Simulation summary

NaTaBr$_{6}$ (space group R$\bar{3}$)
functional: r2SCAN+rVV10
electron effective mass in the ab plane: 1.7 m_0
electron m* (∥ c): 4.9 m_0

PdIBr (space group P2$_{1}$/c)
functional: r2SCAN+rVV10
formation enthalpy: -0.3 eV/atom

RbTlNpTe$_{3}$ (space group P2$_{1}$/m)
functional: r2SCAN+rVV10
V$_{zz}$ at the Rb nucleus: -1.98 ×10²¹ V/m²
quadrupole asymmetry parameter for rubidium: 0.04
magnitude of C$_{Q}$(Rb): 6.41 MHz
Rb NQR frequency ν$_{NQR}$ (highest line): 3.20 MHz
V$_{zz}$ at the Tl nucleus: 8.70 ×10²¹ V/m²
quadrupole asymmetry parameter for thallium: 0.19

Cs$_{2}$BaMnBr$_{6}$ (space group P$\bar{3}$m1)
functional: r2SCAN+rVV10
net spin moment: 0.5 Bohr magnetons per atom

TaPd$_{2}$Al (space group Cmmm)
functional: HISS+SOC
electronic density of states near the Fermi level (within about 0.4 eV): 0.454 states/eV per atom

Sc$_{2}$MnGa (space group P4/mmm)
functional: r²SCAN
formation enthalpy: -0.4 eV/atom

Co$_{7}$Ni (space group Fm$\bar{3}$m)
functional: r²SCAN
formation enthalpy: 0.0 eV/atom

Ag$_{3}$PuI$_{2}$Cl$_{6}$ (space group C2/m)
functional: r2SCAN+U
absolute value of the spin moment μ$_{S}$ at the Pu site (SOC included): 3.73 μB
spin contribution to the total magnetic moment with SOC: 3.30 μB per formula unit

LaBi$_{3}$Te$_{6}$ (space group P2$_{1}$/m)
functional: r2SCAN+rVV10
La 5d orbital occupancy per atom: 1.9
La 4f orbital occupancy per atom: 0.2
occupied La 4f band centre relative to the VBM: -1.44 eV
Bi 6s orbital occupancy per atom: 2.0
occupied Bi 6s band centre relative to the VBM: -10.92 eV
Bi 6p orbital occupancy per atom: 2.6

AgC2O2 (space group P21/c)
functional: r2SCAN+rVV10
C$_{11}$: 48.7 GPa
C$_{12}$: 36.1 GPa
C$_{13}$: 38.4 GPa
C$_{22}$: 56.4 GPa
C$_{23}$: 28.9 GPa
C$_{33}$: 83.7 GPa

CsZr$_{2}$(AsO$_{4}$)$_{3}$ (space group R$\bar{3}$c)
functional: r²SCAN
single-axis rms displacement u$_{rms}$ (Cs, 0 K): 0.053 Å
single-axis rms displacement u$_{rms}$ (Zr, 0 K): 0.034 Å
single-axis rms displacement u$_{rms}$ (As, 0 K): 0.035 Å
single-axis rms displacement u$_{rms}$ (O, 0 K): 0.066 Å

VFeGa, (110) film, about 10 Å thick
functional: vdW-DF2
work function: 4.9 eV

CsRbAg$_{2}$I$_{4}$ (space group I222)
functional: r2SCAN+rVV10
Cs 5p orbital occupancy per atom: 6.0
occupied Cs 5p band centre relative to the VBM: -7.44 eV
Rb 4p orbital occupancy per atom: 6.0
occupied Rb 4p band centre relative to the VBM: -10.26 eV
Ag 4d orbital occupancy per atom: 9.9
occupied Ag 4d band centre relative to the VBM: -2.93 eV

ordered Hf$_{0.5}$Zr$_{0.5}$Zn (space group Fm$\bar{3}$m)
functional: PBEsol
formation enthalpy: -0.3 eV/atom

Sb2Te2S (space group R-3m), at 300 K
functional: r2SCAN+rVV10
3rd-order/2nd-order force ratio in percent for thermal displacements with classical statistics: 18
percent 4-phonon contribution to τ⁻¹ of heat-carrying phonons: 14
off-diagonal contribution to lattice thermal conductivity in percent: 13

Co$_{2}$Pt$_{3}$Ni$_{2}$ (space group Cm)
functional: MACE-MPA-0 (machine-learned potential)
remark: without LO-TO splitting
top zone-centre optical mode: 250 cm^-1

Hf$_{4}$GaSnC$_{2}$ (space group P$\bar{6}$m2)
functional: r²SCAN
V$_{zz}$ at the C nucleus: 0.17 ×10²¹ V/m²
quadrupole asymmetry parameter for carbon: 0.00

Bi$_{2}$O$_{2}$ClBr, neutral bromine on the chlorine site in a sheet, in-plane strain ε$_{xx}$ = ε$_{yy}$ = -2%, 24 atoms per cell
functional: PBEsol
calculated max. energy gap near E$_{F}$: 2.615 eV
calculated HOMO-LUMO energy gap ΔE$_{HL}$: 2.615 eV

TeS (space group P1)
functional: r2SCAN + spin-orbit coupling
remark: The undoped crystal's own electrons and holes change the coefficient by 10 μV/K or more up to 10¹⁸ per cm³ at 900 K, and the second set's often at heavier doping and lower temperature too. Those values hang on the gap, and on giving electrons and holes the same relaxation time. r2SCAN usually makes a gap too narrow. HSE06 gives these bands a gap of 1.33 eV
intrinsic σ/τ at 600 K: 0.00091 ×10¹⁸ per Ω m s
intrinsic σ/τ at 900 K: 0.034 ×10¹⁸ per Ω m s

PuBrCl$_{2}$ (space group Cc)
functional: r2SCAN+rVV10
calculated band gap: 0.8 eV

CsTl$_{2}$AtF$_{2}$ (space group P2$_{1}$/m)
functional: r2SCAN+rVV10
At 6p orbital occupancy per atom: 5.3
occupied At 6p band centre relative to the VBM: -0.95 eV
F 2p orbital occupancy per atom: 5.7
occupied F 2p band centre relative to the VBM: -3.12 eV

Ti$_{7}$B$_{3}$ (space group C2/m)
functional: r²SCAN
max. atomic moment: 0.79 μB
J$_{s}$: 0.00 T
absolute value of the spin polarization at E$_{F}$: 0.00 %
energy by which FM order is favored over the best competing order: -34 meV per magnetic atom

ScMgPt$_{2}$ (space group P4/mmm)
functional: r²SCAN
magnitude of C$_{Q}$(Mg): 2.27 MHz
Mg NQR frequency ν$_{NQR}$ (highest line): 0.681 MHz

CsBiN (space group C2/m)
functional: r2SCAN+rVV10
Fermi-level density of states g(E$_{F}$) in the presence of SOC: 0.34 per eV per atom

half-Heusler HfPtSn
functional: vdW-DF3-opt2
cell volume per atom: 21 Å³/atom
expt.: volume = 20.94 Å³/atom (diffraction)

Tl3HoSc2Se6 (space group C2/m)
functional: r2SCAN+rVV10 shifted to the HSE06 gap
remark: 4f levels left out
calculated E$_{onset}$ − E$_{g}$: 1.10 eV
lowest photon energy with direct absorption coefficient α$_{dir}$ ≥ 10 μm⁻¹: 2.95 eV
direct absorption coefficient at 589 nm: 0.24 per μm
ideal solar cell efficiency η (thickness L = 0.5 μm, direct absorption): 8.1 %

Fe3CoB3 (space group Cmcm)
functional: r²SCAN
formation enthalpy: -0.2 eV/atom

Ti$_{4}$TaFe (space group C2/m)
functional: r²SCAN
density of electronic states at ε$_{F}$: 0.89 per eV per atom

Cu$_{2}$B$_{2}$SeS$_{3}$ (space group C2), p-type carriers
functional: HSE06 + spin-orbit coupling
Seebeck coefficient (1e+18 cm⁻³ doping, 300 K): 454 uV/K
Seebeck coefficient (1e+19 cm⁻³ doping, 300 K): 263 uV/K
Seebeck coefficient (1e+20 cm⁻³ doping, 300 K): 119 uV/K
Seebeck coefficient (1e+21 cm⁻³ doping, 300 K): 63 uV/K

α-Rb$_{2}$C$_{2}$O$_{4}$
functional: r²SCAN
C$_{46}$: 1.8 GPa

Ca$_{3}$LaPt$_{4}$ (space group P4/mmm)
functional: r²SCAN
K$_{0}$: 81 GPa

MnIn$_{2}$SbSe$_{6}$ (space group C2/c)
functional: r2SCAN+rVV10
occupied Sb 5s band center relative to the Fermi level: -8.42 eV
Sb 5p orbital occupancy per atom: 2.4
Se 4p orbital occupancy per atom: 4.6
occupied Se 4p band center relative to the Fermi level: -2.75 eV